Calculated properties

Task: estimate the r2SCAN+U result for ZnFeGeO$_4$ [P4$_1$22, no. 91].
Answer: cell volume per atom 10.6 Å³ per atom

Q: What does GGA-PBEsol give for BaAgPO$_4$ [I$\bar{4}$, no. 82]?
A: The cell volume per atom is 18.5 Å³ per atom.

Task: estimate the r2SCAN meta-GGA result for CaPtO$_2$ [C2/m, no. 12].
Answer: cell volume per atom 13.3 Å³ per atom

Task: estimate the r2SCAN meta-GGA result for Ca2Ta5O9 [P4/mmm].
Answer: cell volume per atom 12.6 Å³ per atom

Q: What does PET-OMat-S (machine-learned potential) give for Sc$_3$CoIn$_2$ [P4/mmm, no. 123] (ε$_{biax}$ = +2.4% in the (110) plane)?
A: The cell volume per atom is 20.7 Å³ per atom.

Task: estimate the GGA-PBEsol result for BaMgAg [P-6m2].
Answer: cell volume per atom 31.3 Å³ per atom

Task: estimate the r2SCAN+rVV10 result for La$_4$GeAs$_2$Se [P2/m, no. 10].
Answer: cell volume per atom 29.4 Å³ per atom

Task: estimate the MACE-MPA-0 (machine-learned potential) result for Fe$_4$Ni$_8$In$_3$Ga [Pm$\bar{3}$m, no. 221].
Answer: cell volume per atom 13.3 Å³ per atom

Q: What does r2SCAN+U give for a random alloy of LaTi0.625Sc0.375O3 [Pnma]?
A: The cell volume per atom is 12.9 Å³ per atom.

Task: estimate the HSE06 hybrid DFT result for MgZnGe$_2$As$_4$ [I$\bar{4}$, no. 82].
Answer: cell volume per atom 23.8 Å³ per atom

Q: What does r2SCAN meta-GGA give for Li4RuO4 [I4/m]?
A: The cell volume per atom is 10.1 Å³ per atom.

Task: estimate the PET-OMat-S (machine-learned potential) result for FeGa$_2$Si [P6$_3$/mmc, no. 194] (ε$_{biax}$ = -1.2% in the (0001) plane).
Answer: cell volume per atom 13.6 Å³ per atom

Q: What does r2SCAN meta-GGA give for CaBi$_2$S$_4$ [Cmcm, no. 63]?
A: The cell volume per atom is 25.3 Å³ per atom.

Task: estimate the r2SCAN+rVV10 result for NaSr$_2$LaSe$_4$ [P2/m, no. 10].
Answer: cell volume per atom 29.1 Å³ per atom

Q: What does r2SCAN+U give for Cr2P5O15 [P2/c]?
A: The cell volume per atom is 12.3 Å³ per atom.

Task: estimate the MACE-MPA-0 (machine-learned potential) result for CaMnO$_3$ (calcium manganite) [Cmcm, no. 63].
Answer: cell volume per atom 17.1 Å³ per atom

Q: What does r2SCAN meta-GGA give for Nb$_5$SnGe$_2$ [I4/mcm, no. 140]?
A: The cell volume per atom is 17.7 Å³ per atom.

Q: What does r2SCAN meta-GGA give for RaP$_8$ [P$\bar{1}$, no. 2]?
A: The cell volume per atom is 23.3 Å³ per atom.

Task: estimate the r2SCAN meta-GGA result for ordered MgS$_{0.25}$Se$_{0.75}$ [Pmn2$_1$, no. 31].
Answer: cell volume per atom 25.2 Å³ per atom

Q: What does r2SCAN meta-GGA give for K$_2$ReH$_9$ (potassium nonahydridorhenate) [P$\bar{6}$2m, no. 189]?
A: The cell volume per atom is 12.0 Å³ per atom.
Experiment gives K2ReH9 (P-62m) a volume of 12.30 Å³/atom (diffraction).

Task: estimate the HSE06 hybrid DFT result for ordered Rb$_{0.5}$Na$_{0.5}$Br [R$\bar{3}$m, no. 166].
Answer: cell volume per atom 34.0 Å³ per atom

Task: estimate the r2SCAN meta-GGA result for SrSc$_2$IrO$_6$ [P$\bar{3}$m1, no. 164].
Answer: cell volume per atom 11.9 Å³ per atom

Q: What does r2SCAN meta-GGA give for Ni5ErB2 [No. 71]?
A: The cell volume per atom is 10.8 Å³ per atom.

Q: What does r2SCAN meta-GGA give for Ta$_6$CrRu$_3$ [P2$_1$/m, no. 11]?
A: The cell volume per atom is 15.9 Å³ per atom.